Experimental results

Researchers measured Cs2TeMo2P2O14 (Pbcn, 84 atoms per cell, diffraction) and found that its volume of the unit cell is 1350 Å³.
Researchers measured ScTe (NiAs type, P63/mmc, 4 atoms per cell) and found that its volume of the unit cell is 99 Å³.
Researchers measured Ba3Sr4B3O9F5 (P63mc, 48 atoms per cell, 293 K, diffraction) and found that its volume of the unit cell is 713 Å³.
When K3TaO8 (K3CrO8 type, I-42m, 24 atoms per cell) is measured, the volume of the unit cell is 364 Å³.
Researchers measured C18H15AgN4O4 (P-1, 42 atoms per cell, 294 K, diffraction) and found that its volume of the unit cell is 428 Å³.
Researchers measured Fe3V3C (η carbide, Fe3W3C type, Fd-3m, 112 atoms per cell, X-ray diffraction) and found that its volume of the unit cell is 1290 Å³.
When TiB2 (P6/mmm, Z = 1, polycrystal, X-ray diffractometry) is measured, the volume of the unit cell is 26 Å³.
When V3Pb5ClO12 (P63/m, 42 atoms per cell, diffraction) is measured, the volume of the unit cell is 671 Å³.
When Al2O3 (sapphire, R-3c, hexagonal axes, Z = 6) is measured, the volume of the unit cell is 255 Å³.
Researchers measured Ba5(PO4)3F (apatite, P63/m, 42 atoms per cell) and found that its volume of the unit cell is 688 Å³.
When Pb3O4 (P42/mbc, 28 atoms per cell) is measured, the volume of the unit cell is 506 Å³.
When Ni(OH)2 (CdI2 type (C6), P-3m1, Z = 1) is measured, the volume of the unit cell is 39 Å³.
When PtO (tetragonal, P42/mmc, 4 atoms per cell) is measured, the volume of the unit cell is 50 Å³.
Researchers measured ZrB12 (Fm-3m, Z = 4, 293 K, diffraction) and found that its volume of the unit cell is 406 Å³.
When GaV3 (SiCr3 type, Pm-3n, Z = 2) is measured, the volume of the unit cell is 112 Å³.
When Sm2Tc2O7 (pyrochlore, Fd-3m, Z = 8) is measured, the volume of the unit cell is 1110 Å³.
Researchers measured YbCuBi (P63mc, 6 atoms per cell, powder XRD) and found that its volume of the unit cell is 143 Å³.
When AlP3N3Cl9 (Pmn21, Z = 4, 100 K, diffraction) is measured, the volume of the unit cell is 1510 Å³.
When USO (P4/nmm, Z = 2, 100 K, diffraction) is measured, the volume of the unit cell is 99 Å³.
Researchers measured CoTe2 (pyrite, Pa-3, 12 atoms per cell, synthesized under high pressure) and found that its volume of the unit cell is 252 Å³.
When TlSe (TlSe type (tI16), I4/mcm, 16 atoms per cell) is measured, the volume of the unit cell is 453 Å³.
Researchers measured YbPo (Fm-3m, Z = 4, diffraction) and found that its volume of the unit cell is 280 Å³.
Researchers measured Mg2V2O7 (P-1, 22 atoms per cell, diffraction) and found that its volume of the unit cell is 267 Å³.
When C10H7BrClNO (P-1, 42 atoms per cell, 291 K, diffraction) is measured, the volume of the unit cell is 513 Å³.
Researchers measured FeSe (tetragonal P4/nmm, P4/nmm, 4 atoms per cell, single crystal, 300 K, X-ray diffraction) and found that its volume of the unit cell is 78 Å³.
Researchers measured AlN (zincblende (B3), F-43m, 8 atoms per cell, X-ray powder diffraction) and found that its volume of the unit cell is 83 Å³.
Researchers measured Bi2MnSr (D023, I4/mmm, Z = 4) and found that its volume of the unit cell is 485 Å³.
Researchers measured ErRhIn (P-62m, Z = 3, X-ray diffraction) and found that its volume of the unit cell is 185 Å³.
When CeCuCd (P-62m, Z = 3) is measured, the volume of the unit cell is 206 Å³.
When TePb (Fm-3m, 8 atoms per cell, diffraction) is measured, the volume of the unit cell is 233 Å³.
When TaSe2 (1T, P-3m1, 3 atoms per cell) is measured, the volume of the unit cell is 66 Å³.
When C18H17Cl2NO5 (P1, Z = 1, 296 K, diffraction) is measured, the volume of the unit cell is 468 Å³.